First-principles data

- Ag3Au2 (space group R-3m, rhombohedral), in the unit cell of Pt2Ag3: r²SCAN computed energy gap 0.00 eV
- Fe2S3V (space group P2_1/m, monoclinic): r2SCAN with spin–orbit coupling m_orb(V) for M ∥ b -0.030 Bohr magnetons, μ_orb of V (spins ∥ [1 0 −0.77]) -0.020 Bohr magnetons
- AgCuIn2S4 (space group I-4, tetragonal), hole transport: r2SCAN with spin–orbit coupling (remark: The undoped crystal's own electrons and holes change the coefficient by 10 μV/K or more up to 10¹⁹ per cm³ at 600 K and up to 10¹⁹ at 900 K, and the second set's often at heavier doping and lower temperature too. Those values, of which some even have their sign reversed, hang on the gap, and on giving electrons and holes the same relaxation time. r2SCAN usually makes a gap too narrow. HSE06 gives these bands a gap of 1.26 eV) peak thermoelectric power factor per relaxation time at 300 K 15 ×10¹⁰ W/(m K² s), peak thermoelectric power factor per relaxation time at 600 K 38 ×10¹⁰ W/(m K² s), peak thermoelectric power factor per relaxation time at 900 K 52 ×10¹⁰ W/(m K² s)
- CdTe2Zn (space group R3m, rhombohedral): r²SCAN lowest ω_opt(Γ) (< 0 if imaginary) 25.28 cm-1, phonon thermal conductivity perpendicular to the c-axis at 300 K 4.813 W m⁻¹ K⁻¹; vs experiment: Cd0.5Zn0.5Te (alloy, F-43m): thermal conductivity = 2.473 W/(m K) (295 K, photopyroelectric diffusivity and effusivity)
- (112) Ba3CO5 surface (space group I4/mcm, tetragonal): r²SCAN E_surf 0.58 J m-2
- Bi3Cr2FeO12 (space group C2/c, monoclinic): r2SCAN+U Fe-site V_zz -6.06 ×10²¹ V/m², EFG asymmetry parameter η at the Fe site 0.84, Cr-site V_zz 2.28 ×10²¹ V/m², EFG asymmetry parameter η at the Cr site 0.57, Cr quadrupolar coupling constant C_Q (absolute value) 8.26 MHz, highest Cr NQR frequency 4.35 MHz
- K2Mg(H2P2O7)2·2H2O (space group P-1, triclinic): r2SCAN shifted to the HSE06 gap direct absorption edge (α = 1 μm⁻¹) 8.22 eV, computed absorption onset relative to the band gap 0.86 eV, direct absorption edge (α = 10 μm⁻¹) 9.19 eV, α at 589 nm (direct transitions only) 0.00 per μm, ideal solar cell efficiency for a 0.5 μm thick absorber with direct absorption only 0.0 %
- BaGeF6(11-20) [R-3m] grown on MoTe2(0001) [P6_3/mmc]: r2SCAN+rVV10 work of separation per unit area 0.237 J m-2, shortest interatomic distance across the interface 3.15 Å, potential step due to the interface dipole 0.159 eV
- VAu2 (space group Cmcm): r2SCAN0 atomic volume 17.1 Å³ per atom; vs experiment: volume = 15.93 Å³/atom (diffraction)
- AcTe2Tl (space group R-3m, rhombohedral): r2SCAN+rVV10 energy separation between the two highest valence bands 0.78 eV
- sinoite (N2OSi2): derived from a search for surface states (r2SCAN) fraction of the bulk semilocal band gap retained at the surface 78 %
- AgCuHgSiSe4 (space group I-4), Li on Hg's site: r2SCAN with HSE06 band edges acceptor level (0/-) above E_v 0.04 eV, acceptor level (0/-) below E_c 0.81 eV
- (011) AlBa2BiS5 surface (space group Pnma, orthorhombic), BaS termination above BiS2, from the bulk band edges: HSE surface electron affinity 2.08 eV
- N2ScTi2 (space group Immm, orthorhombic): r²SCAN atomic volume 12.3 Å³ per atom
- Ti2TaW2C5 (space group P63/mmc), dilute Cu solute: r²SCAN copper heat of solution 2.95 eV, enthalpy of dissolution per Cu atom at saturation 2.95 eV, relaxation volume of the Cu solute -1.6 Å^3, heat of solution at saturation minus that from the element 0.00 eV
- NbSb2(20-1) [C2/m]/LaSeF(10-10) [P6_3/mmc]: r2SCAN+rVV10 with HSE06 band edges (remark: this method failed a lab check: a barrier's change between two metals on one substrate) barrier height Φ_Bn 0.87 eV, barrier height Φ_Bp 1.58 eV